orthorhombic HfPtSi2 (hafnium platinum silicide) [Pmn21], (010) face, 11.4 Å film / r2SCAN / work function 3.9 eV
hexagonal TbBeP (terbium beryllium phosphide) [P63/mmc], (10-12) face / r2SCAN / work function 3.7 eV
hexagonal Sc5Ge3S [P63/mcm], (0001) face, Sc3Ge3 termination above Sc2S / r2SCAN / work function 4.0 eV
Mo5Cr4 [I4/mmm], (411) surface, no spin / LDA / work function 4.6 eV
Ti3CO [C2/c], (33-1) surface / r2SCAN / work function 3.3 eV
In6GaBi2 [C2/m], (100) surface, 9.2 Å film / PBEsol / work function 4.0 eV
bcc V, (310) face / r2SCAN / work function 3.9 eV; vs observed: V (Im-3m): work function = 4.3 eV
tetragonal Ti4VGe3 (titanium vanadium germanide) [I4/mcm], (110) face / r2SCAN / work function 4.5 eV
Cr2GeC MAX phase [P63/mmc], (10-12) surface / PBEsol / work function 4.3 eV
tetragonal intermetallic RuCu2Ga7 [P4/mnc], (103) face / r2SCAN / work function 4.3 eV
hexagonal intermetallic ZrCu3 [P63/mmc], (10-10) face, 9.7 Å film / PBEsol / work function 3.8 eV
Fe2Pd8Sb [C2/m], (100) surface, 20.0 Å film / HSE06 / work function 4.3 eV
MgAuSb (magnesium gold antimonide), (110) thin film, about 11 Å thick (on the ordered crystal's own axes), with Sn for the outermost Mg / PBEsol (remark: doubtful) / work function 4.3 eV
intermetallic La2PtPd, (11-20) thin film, about 8 Å thick ({110} on the underlying cubic axes), with Y for the outermost La / HSEsol / work function 3.6 eV
ZrFeSi [Pnma], (201) surface / r2SCAN+rVV10 / work function 4.0 eV
A15 Nb3Sn [Pm-3n], (110) surface, ending in Sn over Nb / r2SCAN / work function 4.6 eV
intermetallic Mg8Ag6Sn, (10-11) thin film, about 13 Å thick (on the ordered crystal's own axes), with Zn for the outermost Ag / PBEsol / work function 4.0 eV
PrNi2Ge2 [I4/mmm], (001) surface, ending in Ge over 2 Ni / r2SCAN / work function 4.7 eV
TlCu6S4 [I4/mmm], (103) surface, ending in half a plane of Tl over Cu / r2SCAN / work function 4.7 eV
orthorhombic intermetallic TaW5Mo [Fmm2], (010) face, 11.2 Å film / r2SCAN / work function 4.8 eV
Hf5Al3N [P63/mcm], (10-11) surface, ending in half a plane of HfAl over HfAl and Hf / r2SCAN / work function 3.8 eV
tetragonal Ti3Co5B2 (titanium cobalt boride) [P4/mbm], (110) face, half a plane of Ti termination above TiCo2 / r2SCAN / work function 3.7 eV
tetragonal LiGa2Ge2 (lithium gallium germanide) [I-42d], (101) face / r2SCAN / work function 3.9 eV
tetragonal Sn3Te (tin telluride) [P4/mmm], (100) face / r2SCAN+rVV10 / work function 3.9 eV
hexagonal VSi2, (10-11) face / r2SCAN / work function 4.7 eV; vs observed: VSi2 (P6222): work function = 3.2 eV (298 K)
orthorhombic ScHfGe4 (scandium hafnium germanide) [Amm2], (010) face, 11.4 Å film / HSE06 / work function 4.4 eV
monoclinic intermetallic La3Co2Al3 [C2/m], (001) face, Al termination above La / r2SCAN / work function 3.3 eV
rhombohedral MnHgTe2 (manganese mercury telluride) [R-3m], (11-20) face, 7.6 Å film / LDA / work function 4.7 eV
D0a MoNi3, (001) face, no spin / r2SCAN+rVV10 / work function 5.0 eV
TaIrSi [Pnma], (210) surface, ending in Si over Ta / r2SCAN / work function 4.7 eV
orthorhombic Ni2CrS4 (nickel chromium sulfide) [Imma], (011) face / r2SCAN / work function 5.2 eV
YPtIn [P-62m], (10-10) surface, ending in Y over Pt / r2SCAN / work function 3.5 eV